First-principles data

Crystal & Symmetry & System & Theory & Remark & Result & measured \\
\hline
Hf5Ti5Nb2 & Pc & 2 + 2 superlattice & PBE & - & mean density of states in a window of roughly ±0.4 eV centred on EF 1.415 states/eV per atom & - \\
monoclinic Ta2Nb2Mo2C3 & C2/m & - & PBEsol & - & mean atomic volume 13.2 Å³ per atom & - \\
Cs3BrI2 & P4/mmm & +0.5% biaxial strain in the (001) plane & HSE06 & - & calculated min. direct gap 5.069 eV & - \\
orthorhombic Sc3CoC4H & Immm & - & PBE & - & calculated VBM–CBM gap 0.00 eV & - \\
trigonal Li2SnN2 & P-3m1 & - & PBE & - & density 5.18 g/cm3; E_hull (compound itself excluded from the hull) -4 meV atom⁻¹; crystal binding energy relative to isolated atoms 3.63 eV/atom & - \\
CaNd3ON3 & P4/mmm & - & r2SCAN & - & heat of formation -1.97 eV/atom & - \\
α-CsCl & Pm-3m & - & PBE & - & mean atomic volume 37.2 Å³ per atom & volume 35.04 Å³/atom (diffraction) \\
monoclinic TaNb6C & Cm & - & r2SCAN+rVV10 & - & density 9.46 g/cm3; E_hull (compound itself excluded from the hull) 56 meV atom⁻¹; crystal binding energy relative to isolated atoms 7.28 eV/atom; electronic DOS g(EF) 0.84 per eV per atom & - \\
hexagonal platinum(IV) sulfide & P6_3mc & - & PBE+D3(BJ) & doubtful & ε(0) 16.9 & - \\
rhombohedral Ti5ON4 & R-3m & - & anisotropic Eliashberg theory in PBEsol & - & critical temperature within the anisotropic Migdal–Eliashberg formalism 21.2 K & - \\
rhombohedral FeCo2 & R3m & biaxial ε∥ = +3%, (10-10) plane & vdW-DF2 & - & mean density of states in a window of roughly ±0.2 eV centred on EF 1.014 states/eV per atom; spin polarization near the Fermi level -55.80 %; largest on-site spin moment 2.750 μB & - \\
rhombohedral lithium magnesium phosphate & R3 & - & r2SCAN & - & mean atomic volume 11.7 Å³ per atom & LiMgPO4 (Pnma): volume 10.05 Å³/atom (diffraction) \\
triclinic calcium hexafluorozirconate & P-1 & - & r2SCAN & without LO-TO splitting & highest optical phonon frequency at Γ 590 cm⁻¹ & CaZrF6 (Fm-3m): highest zone-centre phonon 637 cm⁻¹ (powder, 295 K, micro-Raman) \\
cubic Ga4SbP3 & P-43m & - & LDA & - & mean atomic volume 21.6 Å³ per atom & - \\
InGa5S6 & - & sheet & LDA & doubtful & conduction band minimum below the vacuum level 3.97 eV & - \\
zinc-blende AlP & F-43m & +0.5% biaxial strain in the (001) plane & GFN1-xTB (tight binding) & - & mean atomic volume 21.6 Å³ per atom & - \\